DFT results

According to HSE06 hybrid DFT, the cesium potassium sodium telluride CsKNa2Te2 (No. 99) (+2.4% biaxial strain in the (110) plane) has a calculated lowest direct band-gap energy E_dir of 2.599 eV, an elastic strain energy of 3.905 meV per atom and an average in-plane stress (σ_xx + σ_yy)/2 (tensile > 0) of 0.644 GPa.

At the HISS level, BaO6PtTe (No. 149) shows a calculated lowest direct band-gap energy E_dir of 5.009 eV.

At the TPSSh level, HfZr2O6 (Cm) shows a calculated lowest direct band-gap energy E_dir of 5.133 eV.

According to r2SCAN+D3(BJ), Cd2HgSe2Te (No. 156) (remark: doubtful: the gap is so narrow that the bands may be crossed or inverted) has a calculated lowest direct band-gap energy E_dir of 0.054 eV.

At the HSE06 hybrid DFT level, SSeSnSr (No. 123) shows a calculated lowest direct band-gap energy E_dir of 0.393 eV.

At the optB86b-vdW level, the indium aluminum phosphide InAl2P3 (No. 12) (at 0.5 GPa) shows a calculated lowest direct band-gap energy E_dir of 0.677 eV.

At the HSE12s level, the magnesium beryllium lead arsenide MgBePb2As4 (No. 82) shows a calculated lowest direct band-gap energy E_dir of 0.418 eV and a reciprocal of the direction-averaged inverse hole effective mass of 0.102 m0.

At the DFT-LDA level, NaBiO2 (C2/c) shows a calculated lowest direct band-gap energy E_dir of 0.699 eV.

At the DFT (PBEsol) level, the magnesium zinc selenide Mg2Zn5Se7 (No. 160) (on the lattice of Mg2Zn5S7) shows a calculated lowest direct band-gap energy E_dir of 1.986 eV.

According to HSE06 hybrid DFT, the cadmium mercury zinc telluride Cd3Hg2ZnTe6 (No. 156) has a calculated lowest direct band-gap energy E_dir of 0.754 eV.

Experiment gives AlN (F-43m) a smallest direct gap of 5.93 eV (film, spectroscopic ellipsometry). At the MS2 level, AlN (R3m) (at 2.5 GPa) shows a calculated lowest direct band-gap energy E_dir of 4.701 eV.

According to EV93, Hf2SnPtSe8 (P3m1) has a calculated lowest direct band-gap energy E_dir of 1.202 eV.

In experiments on AlAs (F-43m), the smallest direct gap is 3.0 eV (approximate). According to HSE06 hybrid DFT, aluminum arsenide has a calculated lowest direct band-gap energy E_dir of 2.880 eV.

According to HSE06 hybrid DFT, the cesium gold iodide Cs2AuI (No. 160) has a calculated lowest direct band-gap energy E_dir of 3.654 eV.

According to B1WC, HfMgN4TiZn (No. 10) (+2.4% biaxial strain in the (001) plane, other dimensions held) has a calculated lowest direct band-gap energy E_dir of 1.867 eV.

At the HSE06 hybrid DFT level, a CdPb2S2Se(010) slab (No. 1) (4.2 Å film) shows a calculated lowest direct band-gap energy E_dir of 2.442 eV.

According to HSE06 hybrid DFT, AuOScSe (No. 67) has a calculated lowest direct band-gap energy E_dir of 0.698 eV and a reciprocal of the direction-averaged inverse hole effective mass of 0.202 m0.

At the DD-RSH-CAM level, MgSeTe4Zn4 (No. 160) (at 1 GPa) shows a calculated lowest direct band-gap energy E_dir of 2.149 eV.

At the HSE06 hybrid DFT level, AsIn3P2 (No. 119) shows a calculated lowest direct band-gap energy E_dir of 1.019 eV.

At the WC level, the cesium rubidium gold iodide CsRbAuI (No. 216) shows a calculated lowest direct band-gap energy E_dir of 3.033 eV.

At the HSE06+D3(BJ) level, boron monoselenide (No. 166) (-1% biaxial strain in the (0001) plane) shows a calculated lowest direct band-gap energy E_dir of 4.056 eV.

Measurements on unstrained BAs (zinc blende, F-43m) find a smallest direct gap of 4.12 eV (300 K, spectroscopic ellipsometry). According to DD-RSH-CAM, cubic boron arsenide (No. 216) (-0.8% uniaxial strain along [110]) has a calculated lowest direct band-gap energy E_dir of 4.000 eV.

At the HSE06 hybrid DFT level, S2SeZn3 (No. 186) (at 4 GPa) shows a calculated lowest direct band-gap energy E_dir of 3.058 eV.

According to evGW0@r2SCAN, the barium lead telluride BaPbTe2 (No. 166) has a calculated lowest direct band-gap energy E_dir of 2.394 eV.

At the HSE06 hybrid DFT level, ClFr2H (No. 166) shows a calculated lowest direct band-gap energy E_dir of 3.947 eV.

At the HSE06 hybrid DFT level, Cu2Se3Si (No. 9) (-0.8% biaxial strain in the (010) plane) shows a calculated lowest direct band-gap energy E_dir of 1.478 eV and a reciprocal of the direction-averaged inverse hole effective mass of 0.333 m0.

According to HSE12, a two-dimensional crystal of Bi2Po2S (two layers, turned 180°, Po over Po) has a calculated lowest direct band-gap energy E_dir of 1.256 eV.

At the DFT-LDA level, orthorhombic AgCNS (-2% biaxial strain in the (001) plane) shows a calculated lowest direct band-gap energy E_dir of 1.971 eV.

At the B3LYP level, PbSSeSn (No. 10) (-1% uniaxial strain along [100]) shows a calculated lowest direct band-gap energy E_dir of 0.336 eV.

At the QSGW level, the thallium gallium fluoride TlGaF6 (No. 148) shows a calculated lowest direct band-gap energy E_dir of 8.274 eV.

According to HSE06 hybrid DFT, GeNa2PbSe4 (No. 8) (+2.25% biaxial strain in the (010) plane) has a calculated lowest direct band-gap energy E_dir of 2.262 eV.

At the r2SCAN meta-GGA level, AsGa5InSb5 (No. 156) shows a calculated lowest direct band-gap energy E_dir of 0.246 eV.